DFT results

## HfTi2InC (space group P4/mmm)
DFT-r2SCAN results
principal component of the electric field gradient at the hafnium site: -50.7 ×10²¹ V/m²
Hf-site field-gradient asymmetry parameter: 0.02
magnitude of the Hf quadrupole coupling constant: 4135 MHz
highest NQR transition frequency for Hf: 886 MHz
principal component of the electric field gradient at the titanium site: -11.5 ×10²¹ V/m²
Ti-site field-gradient asymmetry parameter: 0.18

## interface between Fe and GaP(001)
r2SCAN with HSE06 band edges results
remark: this method failed a lab check: a barrier's change between two contacts on one III–V crystal; this method failed a lab check: a barrier's change between two nitrides or other such compounds on Si or Ge
Φ_Bn: 1.11 eV
Φ_Bp: 1.12 eV

## amorphous Ag₅Se₂₅Te₇₀
r2SCAN with HSE06's shift results
remark: a learned potential made the glass
n at 1550 nm: 4.830

## BaNbSiN (space group P4/nmm)
DFT-r2SCAN results
crystal density: 4.85 g/cm³
E_hull (compound itself excluded from the hull): 314 meV/atom
cohesion energy: 5.15 eV per atom
total DOS at the Fermi energy: 0.32 per eV per atom

## Na₃LiFe₄O₁₂ (space group R3̄)
DFT-r2SCAN results
volume: 10.5 A^3/atom

## LaScTeO₆ (space group P3̄1c)
DFT-r2SCAN results
5d orbital population per La atom (occupied states): 1.0
occupied La 5d band center relative to the valence band maximum: -2.42 eV
4f orbital population per La atom (occupied states): 0.2
occupied La 4f band center relative to the valence band maximum: -1.32 eV
3d orbital population per Sc atom (occupied states): 1.1
occupied Sc 3d band center relative to the valence band maximum: -2.18 eV

## Ti₆PtBi (space group Pm3̄)
DFT-r2SCAN results
rigidity modulus: 71.2 GPa
Young's modulus of elasticity: 182 GPa
transverse contraction ratio: 0.28
crystal density: 8.41 g/cm³
bulk modulus: 136 GPa
A_U: 0.09

## La₃BeAlS₇ (space group P6₃)
DFT-r2SCAN results
m* of holes parallel to the (001) plane: 1.8 m_e
hole effective mass along c: 0.68 m_e

## monoclinic In₂Ge₂O₇, Be-for-In substitution (Be_In), 1-in-6 replacement
DFT-PBEsol results
total magnetization of the cell: 1 μ_B
maximum atom-resolved spin moment: 0.136 μ_B

## L12 Cu₃Au
SCAN results
lattice parameter a: 3.713 Å
measured: a = 3.75 Å (L1_2)

## Pd₉AlIn₂ (space group Immm), (001)-plane biaxial strain: +0.8%
PET-MAD-S 1.6 (machine-learned potential) results
lowest ω_opt(Γ) (< 0 if imaginary): 63.67 cm^-1

## Ba₄PBiO (space group I4mm)
SevenNet-l3i5+D3(BJ) (machine-learned potential) results
heat of formation: -1.48 eV per atom

## monoclinic NiWO₄
r2SCAN+D4 results
lattice parameter a: 4.570 Å
b-axis lattice constant: 5.647 Å
cell length c: 4.893 Å
beta: 89.77 degrees
measured: a = 4.599, b = 5.664, c = 4.91 Å (powder X-ray diffraction, on the paper's own axes)

## Ag2MgGeS4 (space group Pmn21)
DFT-r2SCAN results
K/G: 3.53
longitudinal speed of sound: 4.42 km/s
shear-wave speed c_s: 2.01 km/s
average sound velocity: 2.26 km/s
T_Debye: 239 K
κ_L,min: 0.59 W/(m K)

## TaTiVZrS₈ (space group P2/m)
vdW-DF2 results
N(E) within ~0.4 eV of E_F: 0.359 states/eV per atom
spin polarisation of the electronic states near the Fermi level: 50.00 %
maximum atom-resolved spin moment: 1.680 μ_B

## GdCrPoO₆ (space group P3̄1c)
DFT-HSE06 results
calculated direct band gap: 2.07 eV
calculated band gap with SOC: 1.96 eV

## TaNi₂Zn (space group Fm3̄m)
DFT-r2SCAN results
volume-normalized absorption cross section of a small nanosphere in water (400–700 nm): 11 μm²/μm³
volume-normalized absorption cross section of a small nanosphere in water (700–1350 nm): 7.8 μm²/μm³

## MnTiTe₄ (space group P2/m)
r2SCAN+rVV10 results
density of states at the Fermi energy: 0.41 per eV per atom

## Sc₂Ga₃Al (space group Fmmm)
DFT-r2SCAN results
volume-normalized absorption cross section of a small nanosphere in water (400–700 nm): 12 μm²/μm³
volume-normalized absorption cross section of a small nanosphere in water (700–1350 nm): 4.6 μm²/μm³

## Ba2CaTc2N6 (space group C2/m)
DFT-r2SCAN results
volume: 18.2 A^3/atom

## Cr₂MoMnO₈ (space group Cm)
DFT-HSE06 results
remark: doubtful: it includes the strain energy of another functional's geometry
heat of formation: -1.85 eV per atom

## a-ZrO₂ with a crystalline AlTa metal gate
DFT-r2SCAN results
remark: a learned potential made the glass; this method failed its lab check
gate electrode EWF: 3.820 eV

## CH₃NH₃AsO₂·H₂O (space group P2₁)
r2SCAN+rVV10 results
C-projected mean phonon frequency: 699 cm^-1
H-projected mean phonon frequency: 1707 cm^-1
As-projected mean phonon frequency: 228 cm^-1
O-projected mean phonon frequency: 388 cm^-1
N-projected mean phonon frequency: 691 cm^-1

## Sn₂P₂Se₆ (space group Pc)
DFT-HSE06 results
calculated direct band gap: 2.15 eV
calculated band gap with SOC: 1.94 eV
calculated smallest direct gap including spin–orbit coupling (SOC): 2.11 eV
measured: band gap = 2.0 eV (77 K)

## HfZrO₄ (space group Pc), Al-for-Zr substitution paired with an Al-for-Zr substitution (Al_Zr–Al_Zr), ordered alloy phase
DFT-HSE06 results
remark: the host may rearrange around Al_Zr–Al_Zr(0); shallow levels aren't counted
highest stable q: 0 e

## GaAs, Mg-for-Ga substitution paired with a S-for-As substitution (Mg_Ga–S_As)
DFT-HSE06 results
defect magnetic moment μ in the q = 0 state: 0 μ_B

## La₂Mg₅Zn₃ (space group C2)
MACE-MPA-0 (machine-learned potential) results
lowest ω_opt(Γ) (< 0 if imaginary): -48.61 cm^-1

## Sr₃P₄(110) covered by NiO(100)
r2SCAN+rVV10 with HSE06 band edges results
VBM of NiO relative to Sr₃P₄: -1.53 eV
CBM of NiO relative to Sr₃P₄: 1.60 eV

## amorphous Sn₀.₅₅Zn₀.₄₅O₁.₅₅
r2SCAN+rVV10 results
remark: a learned potential made the glass
phonon heat capacity C_v(100 K) in the harmonic approximation: 0.180 J/g·K
phonon heat capacity C_v(150 K) in the harmonic approximation: 0.264 J/g·K
phonon heat capacity C_v(200 K) in the harmonic approximation: 0.329 J/g·K
phonon heat capacity C_v(250 K) in the harmonic approximation: 0.377 J/g·K
phonon heat capacity C_v(300 K) in the harmonic approximation: 0.411 J/g·K
phonon heat capacity C_v(400 K) in the harmonic approximation: 0.455 J/g·K

## Zr6MnS2 (space group P-62m)
DFT-r2SCAN results
magnetic moment per atom: 0.00 μ_B/atom

## C₁₄H₁₈ClNO₂ (space group P1̄)
r2SCAN+rVV10 shifted to the HSE06 gap results
direct-transition absorption onset at α = 1 × 10⁴ cm⁻¹: 4.98 eV
calculated energy difference ΔE (absorption onset minus band gap): 0.26 eV
direct-transition absorption onset at α = 10 × 10⁴ cm⁻¹: 5.36 eV
optical absorption coefficient for vertical transitions at a wavelength of 589 nm: 0.00 per μm
ideal solar cell efficiency η (thickness L = 0.5 μm, direct absorption): 0.0 %

## amorphous Bi54La26Hf20 oxide
r2SCAN+rVV10 results
remark: a learned potential made the glass
volumetric mass density: 7.89 g/cm³